DFT results

[r2SCAN meta-GGA] cubic dimagnesium germanide: r2SCAN phonon thermal conductivity in the a direction at 300 K from Boltzmann transport theory = 10.12 W m⁻¹ K⁻¹, κL along b at 300 K (r2SCAN, phonon BTE) = 10.12 W m⁻¹ K⁻¹, lattice thermal conductivity along the c axis at 300 K (BTE, r2SCAN) = 10.12 W m⁻¹ K⁻¹, κ-weighted median phonon MFP (r2SCAN, BTE, 300 K) = 14.5 nm, average LTC at 300 K excluding isotope scattering, from r2SCAN Boltzmann transport calculations = 10.83 W m⁻¹ K⁻¹, four-phonon (4ph) share of scattering among the phonons responsible for heat transport at 300 K from the Peierls–Boltzmann equation in r2SCAN = 8.0 %; vs experiment: thermal conductivity = 6.28 W/(m K) (300 K, measured total), thermal conductivity = 0.1 W/(cm K) (298 K, modulated Angström method)
[r2SCAN meta-GGA] Zn4SeS3 (P-43m): r2SCAN phonon thermal conductivity in the a direction at 300 K from Boltzmann transport theory = 21.05 W m⁻¹ K⁻¹, κL along b at 300 K (r2SCAN, phonon BTE) = 21.05 W m⁻¹ K⁻¹, lattice thermal conductivity along the c axis at 300 K (BTE, r2SCAN) = 21.05 W m⁻¹ K⁻¹, κ-weighted median phonon MFP (r2SCAN, BTE, 300 K) = 323.2 nm, average LTC at 300 K excluding isotope scattering, from r2SCAN Boltzmann transport calculations = 22.33 W m⁻¹ K⁻¹, four-phonon (4ph) share of scattering among the phonons responsible for heat transport at 300 K from the Peierls–Boltzmann equation in r2SCAN = 15.0 %
[r2SCAN+rVV10] MgHgSeS (P3m1, #156): r2SCAN phonon thermal conductivity in the a direction at 300 K from Boltzmann transport theory = 2.36 W m⁻¹ K⁻¹, κL along b at 300 K (r2SCAN, phonon BTE) = 2.36 W m⁻¹ K⁻¹, lattice thermal conductivity along the c axis at 300 K (BTE, r2SCAN) = 1.32 W m⁻¹ K⁻¹, κ-weighted median phonon MFP (r2SCAN, BTE, 300 K) = 11.0 nm, average LTC at 300 K excluding isotope scattering, from r2SCAN Boltzmann transport calculations = 2.04 W m⁻¹ K⁻¹, four-phonon (4ph) share of scattering among the phonons responsible for heat transport at 300 K from the Peierls–Boltzmann equation in r2SCAN = 34.2 %
[r2SCAN meta-GGA] Sc3SbTe3 (I4132, #214) (remark: without scattering by electrons): r2SCAN phonon thermal conductivity in the a direction at 300 K from Boltzmann transport theory = 3.83 W m⁻¹ K⁻¹, κL along b at 300 K (r2SCAN, phonon BTE) = 3.83 W m⁻¹ K⁻¹, lattice thermal conductivity along the c axis at 300 K (BTE, r2SCAN) = 3.83 W m⁻¹ K⁻¹, average LTC at 300 K excluding isotope scattering, from r2SCAN Boltzmann transport calculations = 4.04 W m⁻¹ K⁻¹, r2SCAN Boltzmann-transport lattice thermal conductivity κl along the best-conducting direction at 300 K = 3.83 W m⁻¹ K⁻¹
[r2SCAN+rVV10] Sr3Zn2P4 (C2/m, #12) (remark: without scattering by electrons): r2SCAN phonon thermal conductivity in the a direction at 300 K from Boltzmann transport theory = 3.52 W m⁻¹ K⁻¹, κL along b at 300 K (r2SCAN, phonon BTE) = 4.46 W m⁻¹ K⁻¹, lattice thermal conductivity along the c axis at 300 K (BTE, r2SCAN) = 3.13 W m⁻¹ K⁻¹, average LTC at 300 K excluding isotope scattering, from r2SCAN Boltzmann transport calculations = 3.78 W m⁻¹ K⁻¹, r2SCAN Boltzmann-transport lattice thermal conductivity κl along the best-conducting direction at 300 K = 4.46 W m⁻¹ K⁻¹
[r2SCAN meta-GGA] Ga4GeSb2Te (I-42m, #121): r2SCAN phonon thermal conductivity in the a direction at 300 K from Boltzmann transport theory = 13.37 W m⁻¹ K⁻¹, κL along b at 300 K (r2SCAN, phonon BTE) = 13.37 W m⁻¹ K⁻¹, lattice thermal conductivity along the c axis at 300 K (BTE, r2SCAN) = 12.41 W m⁻¹ K⁻¹, κ-weighted median phonon MFP (r2SCAN, BTE, 300 K) = 127.5 nm, average LTC at 300 K excluding isotope scattering, from r2SCAN Boltzmann transport calculations = 13.34 W m⁻¹ K⁻¹, four-phonon (4ph) share of scattering among the phonons responsible for heat transport at 300 K from the Peierls–Boltzmann equation in r2SCAN = 10.5 %
[r2SCAN meta-GGA] lanthanum magnesium titanate (La2MgTiO6) (P21/c, #14): r2SCAN phonon thermal conductivity in the a direction at 300 K from Boltzmann transport theory = 4.73 W m⁻¹ K⁻¹, κL along b at 300 K (r2SCAN, phonon BTE) = 3.89 W m⁻¹ K⁻¹, lattice thermal conductivity along the c axis at 300 K (BTE, r2SCAN) = 4.67 W m⁻¹ K⁻¹, κ-weighted median phonon MFP (r2SCAN, BTE, 300 K) = 70.9 nm, average LTC at 300 K excluding isotope scattering, from r2SCAN Boltzmann transport calculations = 4.34 W m⁻¹ K⁻¹, four-phonon (4ph) share of scattering among the phonons responsible for heat transport at 300 K from the Peierls–Boltzmann equation in r2SCAN = 6.0 %
[r2SCAN+rVV10] AgMgGaTe3 (Cm, #8): r2SCAN phonon thermal conductivity in the a direction at 300 K from Boltzmann transport theory = 1.72 W m⁻¹ K⁻¹, κL along b at 300 K (r2SCAN, phonon BTE) = 2.52 W m⁻¹ K⁻¹, lattice thermal conductivity along the c axis at 300 K (BTE, r2SCAN) = 1.72 W m⁻¹ K⁻¹, κ-weighted median phonon MFP (r2SCAN, BTE, 300 K) = 44.3 nm, average LTC at 300 K excluding isotope scattering, from r2SCAN Boltzmann transport calculations = 2.00 W m⁻¹ K⁻¹, r2SCAN+rVV10 four-phonon scattering fraction for heat-carrying modes at 300 K = 26.4 %